DFT results

C11H13FO4 in C2 by r2SCAN+rVV10 -> formation energy -0.38 eV/atom
MgGeO3 in Pbca, Ge on Mg's site, site 8c at 0.15 0.12 0.16 by DD-RSH-CAM (remark: further charges may be stable) -> transition level above valence band (+2/0) 5.07 eV, transition level below conduction band (+2/0) 2.07 eV
cristobalite-type BPO4 in I-4 by r2SCANh -> electronic permittivity 2.49 [lab value: electronic permittivity = 2.7 (tetragonal I-4, single crystal, in the basal plane, 300 K, FTIR reflectivity)]
GaAl3As3Sb in P3m1, (0001) plane strained biaxially by +2.4% by DFT (PBEsol) -> lowest optical phonon at the zone centre (negative if imaginary) 43.27 cm⁻¹
ScAlCO in P63mc by DFT (PBEsol) -> calculated band gap 1.17 eV
La2Pd9In in Cmmm by r2SCAN meta-GGA -> electrons per atom (filled shells, In 5s) 1.1, band centre from the Fermi level (filled shells, In 5s) -6.28 eV, electrons per atom (filled shells, In 5p) 2.0, band centre from the Fermi level (filled shells, In 5p) -3.11 eV
U3Si2C2 in I4/mmm by mBEEF (remark: doubtful) -> formation energy -0.07 eV/atom
SrMn2Sb2 in I4/mmm, at 0.5 GPa by r2SCAN meta-GGA (remark: without LO-TO splitting) -> highest zone-center phonon 211 cm-1
BaNi3V2O8(OH)2 in R-3m by r2SCAN+U -> elastic constant (C11) 162 GPa, elastic constant (C12) 70.1 GPa, elastic constant (C13) 65.8 GPa, elastic constant (C33) 194 GPa, elastic constant (C44) 30.3 GPa, elastic constant (C14) 1.3 GPa
Zr2MnRu5B2 in P4/mbm by r2SCAN meta-GGA -> states at the Fermi level per eV per atom of its element (Zr 4d) 0.37, states at the Fermi level per eV per atom of its element (Mn 3d) 0.48, states at the Fermi level per eV per atom of its element (Ru 4d) 0.55, states at the Fermi level per eV per atom of its element (B 2p) 0.14
Cu2ZnAl in P4/mmm by r2SCAN meta-GGA -> unscreened plasma energy of free electrons 8.04 eV, lowest plasmon 15.45 eV, sunlight absorbed by an opaque piece 30 %, daylight through a 10 nm film 16 %, width of hyperbolic range 0.00 eV, mean interband ε2 from 800 to 2500 nm 17
Sc3GaAlN5 in R3m by r2SCAN meta-GGA -> calculated widest gap near the Fermi level 1.096 eV, calculated gap between filled and empty levels 1.096 eV
V2CrNi in P4/mmm by r2SCAN meta-GGA -> resistivity times mean free path along worst axis 17.4 ×10⁻¹⁶ Ω m², spin polarisation of current 1 %
Y2SCl2 in R-3m by PBEsol with the coupling to phonons -> Sommerfeld coefficient γ 6.13 mJ/(mol K²)
SrYAgTe3 in P2_1/m, at T = 300 K by r2SCAN+rVV10 -> median free path (heat carriers) 14 nm, median speed (heat carriers) 1.6 km/s, median lifetime (heat carriers) 10 ps
Sc9Ni5Ge8 in Immm by r2SCAN meta-GGA -> plasma frequency 2.34 eV, rms Fermi velocity 2.77 ×10⁵ m/s, resistivity times mean free path 26.5 ×10⁻¹⁶ Ω m², lowest plasma frequency 1.41 eV, highest plasma frequency 3.30 eV, resistivity times mean free path along best axis 14.2 ×10⁻¹⁶ Ω m²